Simulation summary

[DFT (PBEsol)] cubic Ba₃InO in Pm3̄m: B0 = 36 GPa
[r2SCAN+rVV10] Sn5PSe4 in I4/mmm: average QTAIM charge of Sn = 0.90 e, average QTAIM charge of P = -0.96 e, average QTAIM charge of Se = -0.89 e
[DFT (r2SCAN)] orthorhombic YMg₆Ag₆ in Immm: g(EF) = 0.44 per eV per atom
[DFT (r2SCAN)] hexagonal AgAuCr₂Se₄ in P6̄m2: highest spin moment in any atom-centred sphere = 2.89 μ_B, average spin splitting in the highest 1 eV of occupied states = 0.007 eV, mean spin splitting ⟨ΔEs⟩ of the empty bands (lowest 1 eV) = 0.027 eV, energy of the lowest competing magnetic order relative to the lowest altermagnetic order = 1.6 meV per magnetic atom
[hybrid DFT (HSE06)] cuprite Cu₂O, sheared by +4.5% between the [110] and [001] axes: CBM effective mass = 0.86 mₑ [expt.: unstrained Cu2O (cuprite, Pn-3m): electron mass = 0.99 m_e]
[MS-PBEl] trigonal TiSnNbS₆ in P3̄1c: N(E) within ~0.4 eV of EF = 0.243 states/eV per atom
[hybrid DFT (HSE06)] ScB3N4 in P-4m2: atomic volume = 7.5 Å³/atom
[r2SCAN+rVV10] Pd(111)/rhombohedral MoS₂(0001) junction: minimum interfacial distance = 2.37 Å, interface dipole potential step ΔV = 0.213 eV
[HSE06 + spin-orbit coupling] rhombohedral AgBiTe₂ in R3̄m: Seebeck coefficient at zero doping and 300 K with 1/τ(E) ∝ DOS(E) = -16 μV/K, Seebeck coefficient at zero doping and 600 K with 1/τ(E) ∝ DOS(E) = -53 μV/K, Seebeck coefficient at zero doping and 900 K with 1/τ(E) ∝ DOS(E) = -45 μV/K
[DFT (r2SCAN)] monoclinic NbCuTe₂(0 1 0) slab in P2₁/m, film thickness 7.5 Å: ⟨dNN⟩ = 2.571 Å, film thickness (nucleus to nucleus) = 6.973 Å, smallest interatomic separation = 2.449 Å
[DFT (r2SCAN)] Ag6Zn2Al in C2/c: formation energy = 0.00 eV atom⁻¹
[DFT (r2SCAN)] orthorhombic La₃IrAg₂ in Cmmm: volume-normalized absorption cross section of a small nanosphere in water (400–700 nm) = 19 μm²/μm³, volume-normalized absorption cross section of a small nanosphere in water (700–1350 nm) = 7.4 μm²/μm³
[DFT (r2SCAN)] cubic SrCaHfSnO₆ in F4̄3m: EFG tensor eigenvalue Vzz for Sr = 0.00 ×10²¹ V/m², EFG tensor eigenvalue Vzz for Ca = 0.00 ×10²¹ V/m², EFG tensor eigenvalue Vzz for Hf = 0.00 ×10²¹ V/m², EFG tensor eigenvalue Vzz for Sn = 0.00 ×10²¹ V/m², EFG tensor eigenvalue Vzz for O = 3.18 ×10²¹ V/m², electric field gradient asymmetry η at the oxygen nucleus = 0.40
[DFT (r2SCAN)] SrLuCuSe3 in Cmcm, (130) surface, ending in Cu over SrSe: E_surf = 0.50 J/m2
[DFT (r2SCAN)] cubic WSi in P2₁3: spectral width of the hyperbolic region = 0.00 eV, C*ab = 9, L* colour parameter = 67, colour coordinate a* = 4, b* value = -8, smallest principal value of ħω_p = 4.12 eV
[DFT (r2SCAN)] monoclinic TiRuPt in Cm: CIELAB lightness L* = 83, CIE a* = -1, colour coordinate b* = -1, C*ab = 1